Calculated properties

CsNaCoO₃ [Cmcm]; r²SCAN+U; maximum local moment m_max: 2.13 Bohr magnetons; spontaneous magnetization: 0.00 T; energy advantage of parallel spin alignment over the best alternative arrangement: -28.4 meV per magnetic atom
YHg₂ [I4/mmm]; r2SCAN meta-GGA; maximum local moment m_max: 0.15 Bohr magnetons; spontaneous magnetization: 0.04 T; magnitude of the spin polarisation of the Fermi-level density of states: 22 %; energy advantage of parallel spin alignment over the best alternative arrangement: 12.8 meV per magnetic atom
LiMn3Co3P4 [P-6m2]; DFT-LDA (remark: the magnetic order is undecided); maximum local moment m_max: 0.91 Bohr magnetons; spontaneous magnetization: 0.06 T; magnitude of the spin polarisation of the Fermi-level density of states: 1 %; energy advantage of parallel spin alignment over the best alternative arrangement: -15 meV per magnetic atom
NaV₂F₆ [P312]; r²SCAN+U; maximum local moment m_max: 2.20 Bohr magnetons; spontaneous magnetization: 0.55 T; energy advantage of parallel spin alignment over the best alternative arrangement: 7 meV per magnetic atom
La2NiGaO6 [P21/c]; r²SCAN+U; maximum local moment m_max: 1.06 Bohr magnetons; spontaneous magnetization: 0.10 T; energy advantage of parallel spin alignment over the best alternative arrangement: 11 meV per magnetic atom
Eu₂H₂ICl [P4mm]; r2SCAN meta-GGA; maximum local moment m_max: 6.75 Bohr magnetons; spontaneous magnetization: 1.23 T; energy advantage of parallel spin alignment over the best alternative arrangement: 2 meV per magnetic atom
Mn₂F₅ [C2/c]; r²SCAN+U; maximum local moment m_max: 4.16 Bohr magnetons; spontaneous magnetization: 0.00 T; energy advantage of parallel spin alignment over the best alternative arrangement: -5 meV per magnetic atom
Zr₂MoAl₃ [P6₃/mmc]; r2SCAN meta-GGA; maximum local moment m_max: 0.20 Bohr magnetons; spontaneous magnetization: 0.09 T; magnitude of the spin polarisation of the Fermi-level density of states: 6 %; energy advantage of parallel spin alignment over the best alternative arrangement: 14 meV per magnetic atom
LaZrGe [I4/mmm]; r2SCAN meta-GGA; maximum local moment m_max: 0.55 Bohr magnetons; spontaneous magnetization: 0.24 T; magnitude of the spin polarisation of the Fermi-level density of states: 17 %; energy advantage of parallel spin alignment over the best alternative arrangement: 17 meV per magnetic atom
FeCrO3 [Pnma]; r2SCAN meta-GGA; maximum local moment m_max: 3.53 Bohr magnetons; spontaneous magnetization: 0.00 T; energy advantage of parallel spin alignment over the best alternative arrangement: -227 meV per magnetic atom
hexagonal Laves phase Mn₂Co₃Ge [P6₃/mmc]; r2SCAN meta-GGA; maximum local moment m_max: 3.84 Bohr magnetons; magnitude of the spin polarisation of the Fermi-level density of states: 62 %; energy advantage of parallel spin alignment over the best alternative arrangement: 22 meV per magnetic atom
Cr₃Hf₂Ta₂O₁₂ [C2/m]; GGA-PBE; maximum local moment m_max: 2.96 Bohr magnetons; spontaneous magnetization: 0.00 T; energy advantage of parallel spin alignment over the best alternative arrangement: -22.9 meV per magnetic atom
iron monoxide [Cmcm]; r²SCAN+U; maximum local moment m_max: 3.44 Bohr magnetons; spontaneous magnetization: 0.00 T; energy advantage of parallel spin alignment over the best alternative arrangement: -36 meV per magnetic atom; vs experiment: FeO (Fm-3m): ordered moment = 4.03 μB (for Fe, for the composition Fe₀.₉₉O, at 8 K, by neutron diffraction, on a powder)
CaFeCo₂B₂ [Cmmm]; r2SCAN meta-GGA; maximum local moment m_max: 2.00 Bohr magnetons; spontaneous magnetization: 0.36 T; magnitude of the spin polarisation of the Fermi-level density of states: 4 %; energy advantage of parallel spin alignment over the best alternative arrangement: 26 meV per magnetic atom
monoclinic ferric hydroxysulfate; GGA-PBE; maximum local moment m_max: 3.72 Bohr magnetons; spontaneous magnetization: 0.00 T; energy advantage of parallel spin alignment over the best alternative arrangement: -157 meV per magnetic atom; vs experiment: Fe(SO4)(OH) (Pnma): ordered moment = 4.55 μB (for Fe, 4.2 K, neutron powder diffraction)
MnCu₄Te₂ [R3̄m]; r²SCAN+rVV10; maximum local moment m_max: 4.30 Bohr magnetons; spontaneous magnetization: 0.00 T; magnitude of the spin polarisation of the Fermi-level density of states: 0.0 %; energy advantage of parallel spin alignment over the best alternative arrangement: -17 meV per magnetic atom